{"compound": "PtAl4Si", "space_group": "P4/mmm", "method": "r2SCAN meta-GGA", "energy above hull (E_hull) [meV atom⁻¹]": 0.0, "atomization energy per atom [eV per atom]": 4.62, "density of states at the Fermi energy [per eV per atom]": 0.24, "band-structure Sommerfeld coefficient γ_band [mJ/(mol K²)]": 3.42, "mass density [g/cm3]": 5.27, "energy of formation including the spin-orbit interaction [eV per atom]": -0.505}
{"compound": "TiPtGa2", "space_group": "P4/mmm", "method": "r2SCAN meta-GGA", "energy above hull (E_hull) [meV atom⁻¹]": 78, "atomization energy per atom [eV per atom]": 4.67, "density of states at the Fermi energy [per eV per atom]": 0.47, "band-structure Sommerfeld coefficient γ_band [mJ/(mol K²)]": 4.40, "mass density [g/cm3]": 10.52, "energy of formation including the spin-orbit interaction [eV per atom]": -0.644}
{"compound": "orthorhombic Nb2Pd2Pt", "space_group": "Immm, no. 71", "method": "r2SCAN meta-GGA", "energy above hull (E_hull) [meV atom⁻¹]": 30, "atomization energy per atom [eV per atom]": 5.86, "density of states at the Fermi energy [per eV per atom]": 0.66, "band-structure Sommerfeld coefficient γ_band [mJ/(mol K²)]": 7.75, "mass density [g/cm3]": 12.44, "energy of formation including the spin-orbit interaction [eV per atom]": -0.514}
{"compound": "orthorhombic Sc4As3Sb", "space_group": "Cmmm, no. 65", "method": "GGA-PBEsol", "frequency of the lowest Γ-point optical mode (negative values denote imaginary frequencies) [cm^-1]": 94.13, "mean linear thermal expansivity at 300 K [10⁻⁶/K]": 11.18, "heat-capacity-weighted average of the mode Grüneisen parameters at 300 K": 1.566, "C_p at 300 K [J/(mol K)]": 190.72, "entropy S at T = 298.15 K [J/(mol K)]": 248.40}
{"compound": "amorphous Sb21In20Ge6Se53", "method": "r2SCAN+rVV10", "remark": "a learned potential made the glass", "vibrational entropy (300 K) [k_B per atom]": 5.26, "energy of zero-point motion [meV atom⁻¹]": 22.4}
{"compound": "orthorhombic CaAgZn2", "space_group": "Cmcm, no. 63", "method": "r2SCAN meta-GGA", "energy above hull (E_hull) [meV atom⁻¹]": 30, "atomization energy per atom [eV per atom]": 2.22, "density of states at the Fermi energy [per eV per atom]": 0.51, "band-structure Sommerfeld coefficient γ_band [mJ/(mol K²)]": 4.80, "mass density [g/cm3]": 5.87}
{"compound": "CdO", "space_group": "P63mc", "method": "r2SCAN meta-GGA", "C_V at 50 K [J/(mol K)]": 14.0, "C_V at 100 K [J/(mol K)]": 23.2, "C_V at 200 K [J/(mol K)]": 36.4, "C_V at 298 K [J/(mol K)]": 42.6, "C_V at 600 K [J/(mol K)]": 47.8, "C_V at 1000 K [J/(mol K)]": 49.2, "measured": "CdO (B1, Fm-3m): heat capacity = 43.43 J/(mol K) (298 K)"}
{"compound": "MgAg2Zn9", "space_group": "P6/mmm", "method": "r2SCAN meta-GGA", "energy above hull (E_hull) [meV atom⁻¹]": 83, "atomization energy per atom [eV per atom]": 1.71, "density of states at the Fermi energy [per eV per atom]": 0.22, "band-structure Sommerfeld coefficient γ_band [mJ/(mol K²)]": 6.2, "mass density [g/cm3]": 7.37}
{"compound": "Ruddlesden–Popper Sr3V2O7", "system": "under 4.5 GPa", "method": "PBEsol+DMFT", "Sommerfeld coefficient [mJ/(mol K²)]": 16.57}
{"compound": "hexagonal lead telluride (PbTe)", "space_group": "P63/mmc, no. 194", "method": "GGA-PBEsol", "mean linear thermal expansivity at 300 K [10⁻⁶/K]": 17.35, "linear thermal expansivity normal to the c-axis at 300 K [10⁻⁶/K]": 19.38, "linear expansion coefficient α_∥c at 300 K [10⁻⁶/K]": 13.27, "heat-capacity-weighted average of the mode Grüneisen parameters at 300 K": 1.819, "C_p at 300 K [J/(mol K)]": 50.80, "entropy S at T = 298.15 K [J/(mol K)]": 110.70, "measured": "PbTe (Fm-3m): linear thermal expansion coefficient = 19.8 10⁻⁶/K (300 K), linear thermal expansion coefficient = 19.8 10⁻⁶/K (298 K), heat capacity = 50.5 J/(mol K) (298 K), standard entropy = 27.6 cal/(mol K) (single crystal, 298 K); PbTe (rocksalt, Fm-3m): Grüneisen parameter = 2.03 (X-ray diffraction)"}
{"compound": "ZrSi2O6", "space_group": "P-31m", "method": "r2SCAN meta-GGA", "entropy S at T = 298.15 K [J/(mol K)]": 103.95}
{"compound": "Sc8C2N3", "space_group": "C2/m", "method": "r2SCAN, quasi-harmonic to first order, at constant pressure, with the electrons' part, if any", "C_P (r²SCAN, T = 300 K) [J/(mol K)]": 268}